Calculated properties

r2SCAN+U gives CsCaMoF5 (space group #47) a calculated band gap E_g of 3.19 eV.

DFT (r2SCAN) gives ordered Ge0.75Si0.25 (space group #115) (+1.5% isotropic strain within the (001) plane) a calculated band gap E_g of 0.41 eV.

DFT (PBE) predicts that Zn2Mn2SeTe3 (space group #156) (same cell size and shape as Cd2Mn2SeTe3) has a calculated band gap E_g of 0.00 eV.

hybrid DFT (HSE06) predicts that rhombohedral ZnIn2S4 (space group #160) has a calculated band gap E_g of 1.04 eV. As measured, ZnIn2S4 (R3m) has a band gap of 2.86 eV (300 K, direct, allowed, optical).

DFT (LDA) predicts that ScPt (space group R-3m) has a calculated band gap E_g of 0.00 eV. As measured, ScPt (CsCl type, Pm-3m) has a band gap of 0 eV (a metal, no gap).

hybrid DFT (HSE06) gives SnBr2 (space group #62) a calculated band gap E_g of 3.40 eV. As measured, SnBr2 (Pnma) has a band gap of 3.4 eV.

WC gives anti-La2O3-type Mg3Sb2 (-1% uniaxial deformation along [11-20]) a calculated band gap E_g of 0.16 eV. As measured, unstrained Mg3Sb2 (P-3m1) has a band gap of 0.82 eV (0 K).

PBE0 predicts that K2NbO3(OH) (space group #7) has a calculated band gap E_g of 5.03 eV.

r2SCAN+rVV10 predicts that CaAs (space group #189) has a calculated band gap E_g of 0.07 eV.

HSE06+D3(BJ) predicts that CdO(110) (space group #216) (5.4 Å thick) has a calculated band gap E_g of 1.92 eV. Experiment gives bulk CdO (Fm-3m) an optical gap of 2.3 eV.

HSE03 gives HfPtSi (space group Pnma) a calculated band gap E_g of 0.00 eV.

HSE06@PBE predicts that InGaO3 II (+1.6% uniaxial deformation along [0001]) has a calculated band gap E_g of 3.09 eV. In experiments on unstrained InGaO3 (β-Ga2O3 type, C2/m), the band gap is 3.3 eV (approximate).

RPBE predicts that ZB InP (at a pressure of 2 GPa) has a calculated band gap E_g of 1.00 eV. In experiments on InP (cubic (-43m), F-43m) at ambient pressure, the band gap is 1.35 eV.

HSE06@PBE gives Ba2LaTaO6 (space group R-3) (+1.5% biaxial strain in the (0001) plane) a calculated band gap E_g of 5.19 eV.

hybrid DFT (HSE06) predicts that K2Bi2Ta2WO12 (space group #7) has a calculated band gap E_g of 2.54 eV.

hybrid DFT (HSE06) gives Sc2UO6 (space group P-31m) a calculated band gap E_g of 3.31 eV.

PBE+D4 predicts that BaBiO2Cl (space group #63) (-1% isotropic strain within the (001) plane) has a calculated band gap E_g of 3.36 eV. In the lab, unstrained BaBiO2Cl (Cmcm) shows a band gap of 3.71 eV (powder, UV-vis diffuse reflectance).

r2SCAN+rVV10 predicts that antiperovskite Ca3SbN has a calculated band gap E_g of 0.70 eV.

r2SCAN+rVV10 predicts that CaMn7O12 (space group #204) has a calculated band gap E_g of 0.00 eV.

DFT (PBE) gives CuPt-ordered GaP0.5As0.5 a calculated band gap E_g of 1.02 eV. As measured, GaP0.5As0.5 (alloy, F-43m) has a band gap of 2.0 eV (300 K).

DFT (r2SCAN) predicts that LiLaBi2 (space group P4/nmm) (+1.5% uniaxial strain along [110], other dimensions held) has a calculated band gap E_g of 0.00 eV.

hybrid DFT (HSE06) gives NaHfTaWO8 (space group #82) a calculated band gap E_g of 4.92 eV.

DFT (PBEsol) predicts that ordered YAs0.5P0.5 (space group #123) has a calculated band gap E_g of 0.00 eV.

hybrid DFT (HSE06) predicts that RbCd2Zn2Sb3 (space group #99) has a calculated band gap E_g of 0.00 eV.

DFT (LDA) gives CaMg2Sb2 (space group P-3m1) a calculated band gap E_g of 0.69 eV.

DFT (r2SCAN) predicts that Ba4Ti3Si3O16 (space group #7) has a calculated band gap E_g of 4.19 eV.

DFT (PBEsol) gives a freestanding sheet of Hf4VSnS12 (remark: doubtful: the gap is so narrow that the bands may be crossed or inverted) a calculated band gap E_g of 0.04 eV.

LDA (VWN) predicts that face-centered cubic Pb has a calculated band gap E_g of 0.00 eV. In experiments on it, the band gap is 0 eV (a metal, no gap).

r2SCAN+D4 predicts that CuNBr (space group #164) has a calculated band gap E_g of 1.88 eV.

HSE06@PBE gives zinc-blende GaN a calculated band gap E_g of 2.87 eV. In the lab, it shows a band gap of 3.27 eV (zincblende, direct).

hybrid DFT (HSE06) predicts that Sr5Cu2F12 (space group #123) has a calculated band gap E_g of 3.58 eV.

DFT (PBE) gives TaNi2 (space group #139) a calculated band gap E_g of 0.00 eV.